| Formula | Symmetry | System | Method | Result |
|---|---|---|---|---|
| monoclinic Cu2TlIBr2 | P2_1/m | - | r²SCAN + spin-orbit coupling | valence spin splitting 0.00 meV; valence spin splitting coefficient α 0.00 eV Å; conduction spin splitting 0.00 meV; conduction spin splitting coefficient α 0.00 eV Å |
| LuAlO3 | Pnma | - | an estimate of Ce³⁺'s light (r²SCAN+U ΔSCF and a learned potential's force constants, scaled to measurement) | estimated energy of Ce³⁺'s 5d-4f emission 3.67 eV |
| BaRhIn2 | Cmcm | - | r²SCAN | rms displacement along one axis at 298 K (Ba) 0.112 Å; rms displacement along one axis at 298 K (Rh) 0.105 Å; rms displacement along one axis at 298 K (In) 0.105 Å |
| hexagonal AuV4GeC2 | P-6m2 | - | r²SCAN | nearest neighbours (V–C) 2.00 Å; nearest neighbours (V–Ge) 2.62 Å; nearest neighbours (V–Au) 2.81 Å |
| tetragonal Al2NiMn | P4/mmm | - | r²SCAN + spin-orbit coupling | orbital moments (spins along c, Ni) 0.003 μB; orbital moments (spins along a, Ni) 0.000 μB |
| ErAu3Al7 | R-3c | - | r²SCAN | permittivity at 633 nm (ε1) 9.0; permittivity at 633 nm (ε2) 33 |
| TiTaInC | P-6m2 | - | r²SCAN | elastic constant (C11) 320 GPa; elastic constant (C12) 94.5 GPa; elastic constant (C13) 95.4 GPa; elastic constant (C33) 285 GPa; elastic constant (C44) 111 GPa |
| tetragonal Ca4AsSbO | I4mm | +1.6% biaxial strain in the (100) plane | HSE | lowest optical phonon at the zone centre (negative if imaginary) 86.82 cm⁻¹ |
| monoclinic Cd2MgTe3 | Cc | - | r²SCAN+rVV10 | lowest optical vibration at Γ 29 cm⁻¹; highest vibration at Γ, with the longitudinal shift 266 cm⁻¹; mean frequency of the polar vibrations 136 cm⁻¹ |
| cubic ordered ZnSe0.875S0.125(110) surface | F-43m | - | r²SCAN | adsorption energy of whole H2 in r2SCAN -0.06 eV |
| monoclinic RhSr2SbO6 | P2_1/c | - | HSE | calculated least direct gap 2.03 eV; calculated band gap with spin-orbit coupling 2.00 eV; calculated least direct gap with spin-orbit coupling 2.00 eV |
| tetragonal AuSmSb2 | P4/nmm | - | r²SCAN+rVV10 | shear modulus 33.0 GPa; Young's modulus 87.1 GPa; Poisson ratio 0.32; density 10 g/cm³; hydrostatic bulk modulus 79.7 GPa; universal anisotropy index 0.33 |
| monoclinic ordered Sc0.75Ga0.25N(010) surface | C2/m | 7.8 Å film | HSE12+SOC | surface electron affinity 2.1 eV |
| orthorhombic Nb2O14S3 | Pna2_1 | O vacancy, site 4a at 0.12 0.65 0.23 | r²SCAN with HSE06 band edges | zero phonon line (hole capture at charge +1) 2.59 eV; relaxation energy (hole capture at charge +1) 1.08 eV; mean phonon energy (hole capture at charge +1) 106 meV; lower bound on the Huang Rhys factor (hole capture at charge +1) 10.2; classical barrier to nonradiative capture (hole capture at charge +1) 0.53 eV; emission peak if radiative (hole capture at charge +1) 1.51 eV |
| orthorhombic CoCu2I4 | Fmm2 | +2.25% biaxial strain in the (001) plane | GGA-PBEsol | onset of strong absorption (10 per μm) 0.811 eV; reflectance at 589 nm 13.85 %; refractive index at 589 nm 2.008; extinction coefficient at 589 nm 0.524; refractive index at 193 nm 2.518; extinction coefficient at 193 nm 1.395 |
| monoclinic PtSc3Ge3(20-1) surface | C2/m | - | r²SCAN | surface energy 1.1 J/m² |